| crystal | space group | system | lab value | method | remark | volume per atom [Å3/atom] |
|---|---|---|---|---|---|---|
| orthorhombic Ag1 Au1 Ca2 Te6 Y2 | Amm2, no. 38 | biaxially strained by +1% in the (001) plane | - | r2SCAN | - | 30 |
| tetragonal Al1 In1 Mg1 S4 | I-4, no. 82 | - | - | r2SCAN | - | 24 |
| Na2V(CO3)(SO4) | P21/m | - | - | r²SCAN+U | - | 13 |
| FeAg3 | Pm-3m | - | - | WC | not the ground state | 16 |
| triclinic C10H12Br2CuN4O2 | P-1, no. 2 | external pressure of 2 GPa | C10H12Br2CuN4O2 (P-1) at ambient pressure: volume 10.84 Å³/atom (123 K, diffraction) | r²SCAN+D3(BJ) | - | 9 |
| tetragonal Pd1 Pt9 Sn2 | P4/mmm, no. 123 | - | - | r2SCAN | - | 16 |
| Ta2Si | I4/mcm | - | - | r2SCAN | - | 16 |
| tetragonal Re1 Ta2 | I4/mmm, no. 139 | - | - | r2SCAN | - | 17 |
| trigonal Br6 Cd1 Cs1 Ir1 | P312, no. 149 | - | - | r²SCAN+rVV10 | - | 36 |
| Ga7N3As4 | R3 | - | - | r2SCAN | - | 17 |
| triclinic B2 Cl1 Eu1 O4 | P-1, no. 2 | - | - | r2SCAN | - | 13 |
| rhombohedral zinc carbodiimide (ZnCN2) | R-3m, no. 166 | - | ZnCN2 (I-42d): volume 13.16 Å³/atom (293 K, diffraction) | LDA | - | 10 |
| NiPt2Au9 | C2/m | - | - | HSE12 | - | 17 |
| tetragonal Cu2 Hf1 In2 Pd2 Zr1 | P-4m2, no. 115 | - | - | r2SCAN | - | 17 |
| rhombohedral Ba1 F6 Mn1 | R-3, no. 148 | - | - | r²SCAN+U | - | 15 |
| orthorhombic Cs2 Hg1 S8 Sn3 | P212121, no. 19 | - | volume 30.25 Å³/atom (293 K, diffraction) | r²SCAN+rVV10 | - | 30 |
| rhombohedral S12 Sm6 U1 | R-3, no. 148 | - | - | r²SCAN+rVV10 | - | 25 |
| orthorhombic Cu5 Ge1 | Cmmm, no. 65 | - | - | r2SCAN | - | 12 |
| tetragonal Ag4 Al3 In1 La2 | P-4m2, no. 115 | - | - | r2SCAN | - | 22 |
| orthorhombic O8 Si3 Sn1 | Cmmm, no. 65 | - | - | r2SCAN | - | 9 |
| orthorhombic In1 S3 Sb1 | Pnma, no. 62 | - | - | r²SCAN+rVV10 | - | 24 |
| trigonal As1 Bi1 O6 Sr1 | P312, no. 149 | biaxially strained by +2.4% in the (0001) plane | - | PET-OMAD-S (machine-learned potential) | - | 15 |
| tetragonal dizinc stannate (Zn2SnO4) | I-42d, no. 122 | external pressure of 2.5 GPa | - | HSE06 | - | 13 |
| Ba2Rh | P63mc | - | - | r²SCAN+rVV10 | - | 41 |